DFT results

Task: estimate the r²SCAN result for Ag$_8$CuIn$_2$ [C2/m].
Answer: unscreened intraband plasma energy 7.44 eV, minimum Drude plasma frequency over polarization directions 7.10 eV, plasmonic FOM (−Re ε/Im ε) at 633 nm 1.7, solar-weighted absorptance of an optically thick sample 18 %, luminous transmittance of a 10 nm thick film 35 % and hyperbolic spectral bandwidth Δ(ħω) 0.00 eV

Task: estimate the r²SCAN result for CsW2O6 [Fd-3m].
Answer: theoretical band gap 0.0 eV

Task: estimate the r2SCAN+rVV10 result for InTiPSe₅ [C2/m, monoclinic].
Answer: ΔE$_{hull}$ 135 meV/atom, cohesive energy per atom 3.69 eV/atom and D$_{calc}$ 4.54 g/cc

Task: estimate the PBEsol result for the (010) facet of Co$_2$La$_3$Ni$_4$ [C2/m] (film thickness 4.0 Å).
Answer: surface energy σ 1.4 J/m^2

Q: What does r2SCAN with HSE06's shift give for amorphous Zn71Sn22In7 oxide (remark: a learned potential made the glass)?
A: The refractive index (633 nm) is 2.091.

Q: What does r2SCAN+U+rVV10 give for Cl$_6$CrCs$_2$ [P6$_3$mc]?
A: The ΔE$_{hull}$ is 64 meV/atom and the D$_{calc}$ is 3.48 g/cc.

Task: estimate the r²SCAN result for the (001) surface of CaPd5P2 [Immm] (ending in half a plane of CaPd over 2 Pd).
Answer: perpendicular relaxation of the outermost calcium atoms away from the slab's central plane -0.39 Å and perpendicular relaxation of the outermost palladium atoms away from the slab's central plane -0.09 Å

Q: What does HSE06 give for AlBCu$_2$S$_4$ [I-4] (+0.8% biaxial strain parallel to (001)) (remark: without LO-TO splitting)?
A: The maximum zone-center phonon frequency (no LO-TO splitting) is 636 cm^-1.

Task: estimate the r2SCAN + spin-orbit coupling result for TiVRu2 [Fm-3m].
Answer: Ti orbital magnetic moment (spin quantization axis along c) 0.004 Bohr magnetons, orbital moment of Ti for a-axis magnetisation 0.004 Bohr magnetons and orbital moment of V for a-axis magnetisation -0.007 Bohr magnetons

Q: What does HSE06 give for NaNbO2F2 [P21/c]?
A: The theoretical band gap is 5.0 eV.

Q: What does r2SCAN+rVV10 give for C6H8N10 [P21/c]?
A: The formation energy from the elements is -0.2 eV/atom.

Q: What does WC give for InS$_5$ScTe [P1]?
A: The theoretical smallest valence-to-conduction band gap at the same k-point is 1.619 eV.

Task: estimate the r2SCAN + spin-orbit coupling result for CsCuF$_4$ [I4/mcm].
Answer: r²SCAN bandgap including SOC 2.05 eV

Task: estimate the HSE06 result for ordered Rb$_{1.5}$K$_{0.5}$S [P-4m2].
Answer: theoretical band gap 3.0 eV

Q: What does HSE06 give for a zinc divacancy (V$_\text{Zn}$–V$_\text{Zn}$) in zinc telluride (remark: the host may rearrange around v_Zn–v_Zn(0); v_Zn–v_Zn can rearrange into a lower defect)?
A: The (0/2-) transition level above the valence band is 0.57 eV and the (0/2-) transition level below the conduction band is 1.66 eV.

Task: estimate the r²SCAN result for HfRh$_2$Zr$_6$ [C2/m].
Answer: volume-normalised absorption cross-section of a small spherical particle in water over 400–700 nm 14 μm²/μm³ and volume-normalised absorption cross-section of a small spherical particle in water over 700–1350 nm 4.3 μm²/μm³

Task: estimate the PBEsol result for In2Al3As5 [I-4m2] (at 2 GPa).
Answer: cell volume per atom 24 A^3/atom

Task: estimate the MACE-MPA-0 (machine-learned potential) result for Fe$_3$Ni$_2$ [Immm].
Answer: lowest optical-branch frequency at the BZ center (negative for an imaginary mode) 96.19 cm^-1

Task: estimate the r²SCAN result for ZrNbMo [I4mm].
Answer: D$_{calc}$ 8.32 g/cc

Task: estimate the r²SCAN result for AlBGa$_2$N$_4$ [P-6m2].
Answer: effective mass of electrons 0.31 m_e

Q: What does r²SCAN give for the (20-3) facet of Ca$_4$Nb$_2$O$_9$ [P2$_1$/c]?
A: The surface energy σ is 1.1 J/m^2.

Q: What does r²SCAN give for PdPt$_3$Ti$_2$ [Cmmm]?
A: The density of states at the Fermi energy is 0.54 per eV per atom.

Q: What does r²SCAN give for AuCd$_3$ [P6$_3$cm]?
A: The free-carrier plasma frequency is 5.95 eV, the root-mean-square Fermi velocity is 11.6 ×10⁵ m/s, the λ × ρ$_0$ is 17.0 ×10⁻¹⁶ Ω m², the ħω_p,min is 5.24 eV, the ħω_p (max) is 6.28 eV and the ρ × λ (best axis) is 15.8 ×10⁻¹⁶ Ω m².

Task: estimate the HSE06 + spin-orbit coupling result for electrons in La2(CN2)NCl [Cmmm].
Answer: (S²σ/τ)_max at T = 300 K subject to abs(S) ≥ 100 μV/K 3.8 ×10¹⁰ W/(m K² s)

Q: What does r2SCAN+rVV10 give for As$_2$BaGa$_2$ [P2$_1$/c]?
A: The barium electric field gradient (V$_{zz}$) is -2.75 ×10²¹ V/m², the EFG asymmetry parameter η at the Ba site is 0.78, the magnitude of the Ba quadrupole coupling constant is 15.7 MHz and the highest Ba NQR frequency is 8.61 MHz.

Task: estimate the HSE06 + spin-orbit coupling result for electrons in Sn2SeS3 [Cm].
Answer: S (900 K, doping 1e+18 cm⁻³) -685 μV/K, S (900 K, doping 1e+19 cm⁻³) -487 μV/K, S (900 K, doping 1e+20 cm⁻³) -292 μV/K and S (900 K, doping 1e+21 cm⁻³) -118 μV/K

Q: What does PET-OMAD-S (machine-learned potential) give for YAlN2 [P3m1] (-1% biaxial strain in the (10-10) plane)?
A: The cell volume per atom is 14 A^3/atom.

Q: What does r2SCAN+rVV10 give for YPt$_2$ (110) (Fd-3m) covered by Cr$_3$Si (110) (Pm-3n)?
A: The work per unit area to separate the interface into two free surfaces is 4.29 J/m^2, the shortest distance across the interface is 2.42 Å and the ΔΦ (Cr$_3$Si relative to YPt$_2$) is -0.16 eV.

Task: estimate the r²SCAN result for Mg3Pt4Al7 [C2/m].
Answer: cell volume per atom 17 A^3/atom

Task: estimate the r2SCAN with HSE06 band edges result for amorphous HfSiO$_4$ with a crystalline Ti metal gate, with 2 O/nm² at the interface (remark: a learned potential made the glass; doubtful).
Answer: p-type barrier height 4.956 eV

Q: What does PBEsol + spin-orbit coupling give for La2Rh2Au [Cmmm]?
A: The ħω_ph at 50% of cumulative ρ(77 K) is 7.7 meV.

Q: What does r²SCAN give for carbon [C2/m]?
A: The cell volume per atom is 6 A^3/atom.
Experiment gives C (Fd-3m) a volume of 5.67 Å³/atom (diffraction).